Computed values

1. Zr₃Nb (Pmm2): PBEsol+DMFT electronic specific-heat coefficient γ 10.556 mJ/(mol K²) [observed: Nb0.25Zr0.75 (alloy, Im-3m): Sommerfeld coefficient = 6.7 mJ/(mol K²) (polycrystal, arc-melted, annealed at 1000 C)]
2. Zn₂Ir₂V (Cmmm): DFT-r2SCAN energy above the hull (EAH) 65 meV/atom, cohesive energy E_c 4.74 eV atom⁻¹, electronic density of states at the Fermi level N(E_F) 0.51 per eV per atom, γ_band 6.00 mJ/(mol K²), mass density 13.07 g/cm^3, spin-orbit-corrected formation energy per atom -0.355 eV atom⁻¹
3. ZrSiO4 (I41/amd): first-order quasi-harmonic phonons in HSE06 (with r2SCAN's k-mesh correction) average linear thermal expansion coefficient at room temperature (HSE06) 2.9 ×10⁻⁶ K⁻¹, mean linear thermal expansion coefficient from 300 to 1000 K calculated with HSE06 4.0 ×10⁻⁶ K⁻¹, thermodynamic Grüneisen parameter at room temperature calculated with the HSE06 hybrid functional 0.76, rate of pressure rise with temperature at constant volume (HSE06, 300 K) 1.91 MPa/K, K_R (300 K, HSE06) 217.6 GPa, C_p(300 K) from HSE06 99.6 J/(mol K) [observed: linear thermal expansion coefficient = 4.5 10⁻⁶/K (zircon, 298 to 623 K), Grüneisen parameter = 1.071 (zircon, 298 K), bulk modulus = 227 GPa (zircon, single crystal, linear P-V fit, static compression XRD), heat capacity = 98.4 J/(mol K) (zircon, 298 K)]
4. Ag₂NiY₈ (Cm): DFT-r2SCAN energy above the hull (EAH) 92 meV/atom, cohesive energy E_c 4.05 eV atom⁻¹, electronic density of states at the Fermi level N(E_F) 0.87 per eV per atom, γ_band 22.4 mJ/(mol K²), mass density 5.32 g/cm^3
5. Zr₆Ge₂Si (P6̄2m): DFT-r2SCAN energy above the hull (EAH) 20 meV/atom, cohesive energy E_c 5.97 eV atom⁻¹, electronic density of states at the Fermi level N(E_F) 0.48 per eV per atom, γ_band 10.17 mJ/(mol K²), mass density 6.60 g/cm^3
6. IrLa₂Sr (R3m): DFT-r2SCAN cohesive energy E_c 4.71 eV atom⁻¹, electronic density of states at the Fermi level N(E_F) 0.74 per eV per atom, γ_band 7.00 mJ/(mol K²), mass density 5.80 g/cm^3, spin-orbit-corrected formation energy per atom -0.492 eV atom⁻¹
7. Cs₄Te₃Se (P2/m): r2SCAN+rVV10, harmonic band-edge frequency ratio f_upper/f_lower of the first phononic bandgap calculated with r2SCAN (1 if no gap exists) 1.61, DFT-r2SCAN zero point energy 13.4 meV/atom, vib. entropy (298 K, r2SCAN) 437.6 J/(mol K)
8. Pd₂SbO₆ (P4₂/mnm): DFT-r2SCAN energy above the hull (EAH) 0.0 meV/atom, cohesive energy E_c 3.95 eV atom⁻¹, electronic density of states at the Fermi level N(E_F) 0.20 per eV per atom, γ_band 4.32 mJ/(mol K²), mass density 7.07 g/cm^3, spin-orbit-corrected formation energy per atom -0.866 eV atom⁻¹
9. GaCu₅BaP₂ (P4/mmm): DFT-r2SCAN energy above the hull (EAH) 0.0 meV/atom, cohesive energy E_c 3.90 eV atom⁻¹, electronic density of states at the Fermi level N(E_F) 0.25 per eV per atom, γ_band 5.31 mJ/(mol K²), mass density 6.67 g/cm^3
10. InIr₂RhB (P4/mmm): DFT-r2SCAN energy above the hull (EAH) 78 meV/atom, cohesive energy E_c 5.90 eV atom⁻¹, electronic density of states at the Fermi level N(E_F) 0.52 per eV per atom, γ_band 6.10 mJ/(mol K²), mass density 14.46 g/cm^3, spin-orbit-corrected formation energy per atom -0.225 eV atom⁻¹
11. IrCa₃ (Pnma): DFT-r2SCAN energy above the hull (EAH) 0.0 meV/atom, cohesive energy E_c 3.67 eV atom⁻¹, electronic density of states at the Fermi level N(E_F) 0.43 per eV per atom, γ_band 4.04 mJ/(mol K²), mass density 4.51 g/cm^3, spin-orbit-corrected formation energy per atom -0.301 eV atom⁻¹
12. TiZrGe₂O₈ (Immm): DFT-r2SCAN lowest optical phonon frequency at Γ (imaginary shown as negative) 68.59 1/cm, mean linear thermal expansivity at room temperature 4.687 ×10⁻⁶ K⁻¹, thermodynamic Grüneisen parameter γ_th at room temperature 1.129, isobaric heat capacity at room temperature 217.9 J/(mol K), entropy S at T = 298.15 K 187.0 J/(mol K)
13. GaFe₂Sc (Pmma): DFT-r2SCAN energy above the hull (EAH) 70 meV/atom, cohesive energy E_c 4.32 eV atom⁻¹, electronic density of states at the Fermi level N(E_F) 0.57 per eV per atom, γ_band 5.36 mJ/(mol K²), mass density 6.08 g/cm^3
14. Mo₃KS₃ (P6₃/m): r2SCAN+rVV10 energy above the hull (EAH) 0.0 meV/atom, cohesive energy E_c 4.96 eV atom⁻¹, electronic density of states at the Fermi level N(E_F) 0.007 per eV per atom, γ_band 0.112 mJ/(mol K²), mass density 4.85 g/cm^3
15. Cu₃MgCa₃ (P2₁/m): DFT-r2SCAN energy above the hull (EAH) 23 meV/atom, cohesive energy E_c 2.90 eV atom⁻¹, electronic density of states at the Fermi level N(E_F) 0.55 per eV per atom, γ_band 9.10 mJ/(mol K²), mass density 3.18 g/cm^3
16. CrAlGa₂O₆ (R3): r2SCAN+U isochoric heat capacity C_V at T = 50 K 11 J/(mol K), isochoric heat capacity C_V at T = 100 K 48 J/(mol K), isochoric heat capacity C_V at T = 200 K 127 J/(mol K), isochoric heat capacity C_V at T = 298 K 175 J/(mol K), isochoric heat capacity C_V at T = 600 K 226 J/(mol K), isochoric heat capacity C_V at T = 1000 K 241 J/(mol K)
17. Rh₂NiSr₈ (P1̄): DFT-r2SCAN energy above the hull (EAH) 101 meV/atom, cohesive energy E_c 2.78 eV atom⁻¹, electronic density of states at the Fermi level N(E_F) 0.58 per eV per atom, γ_band 15.2 mJ/(mol K²), mass density 3.70 g/cm^3
18. chalcopyrite ZnGeP₂: DFT-r2SCAN average atomic volume at room temperature 20.06 Å³/atom, ρ(300 K) 4.14 g/cm^3, static bulk modulus B_0 84 GPa, bulk modulus at 0 K 83 GPa, bulk modulus at room temperature 82 GPa, heat capacity at constant pressure (T = 300 K) 88.0 J/(mol K) [observed: volume = 20.05 Å³/atom (diffraction), density = 4.17 g/cm³ (chalcopyrite), bulk modulus = 79 GPa (energy-dispersive x-ray diffraction in a diamond anvil cell), heat capacity = 92.8 J/(mol K) (single crystal)]
19. ZnZr₂Sc₂ (I4/mmm): DFT-r2SCAN energy above the hull (EAH) 50 meV/atom, cohesive energy E_c 4.31 eV atom⁻¹, electronic density of states at the Fermi level N(E_F) 1.03 per eV per atom, γ_band 12.10 mJ/(mol K²), mass density 5.19 g/cm^3
20. Co₆FeGe₃ (P2₁/m): DFT-r2SCAN energy above the hull (EAH) 123 meV/atom, cohesive energy E_c 4.47 eV atom⁻¹, electronic density of states at the Fermi level N(E_F) 0.39 per eV per atom, γ_band 9.1 mJ/(mol K²), mass density 8.89 g/cm^3
21. Sn₄PdRhBa₂ (Amm2): PBEsol+DMFT electronic specific-heat coefficient γ 9.312 mJ/(mol K²)
22. ScMgGa2 (Cmcm): DFT-r2SCAN energy above the hull (EAH) 47 meV/atom, cohesive energy E_c 3.30 eV atom⁻¹, electronic density of states at the Fermi level N(E_F) 0.41 per eV per atom, γ_band 3.88 mJ/(mol K²), mass density 4.46 g/cm^3
23. K3Ag2F7 (Ccce): DFT-r2SCAN energy above the hull (EAH) 15 meV/atom, cohesive energy E_c 3.39 eV atom⁻¹, electronic density of states at the Fermi level N(E_F) 0.23 per eV per atom, γ_band 6.5 mJ/(mol K²), mass density 3.82 g/cm^3
24. SrCa2LaNi (P4/mmm): PBEsol+DMFT electronic specific-heat coefficient γ 7.200 mJ/(mol K²)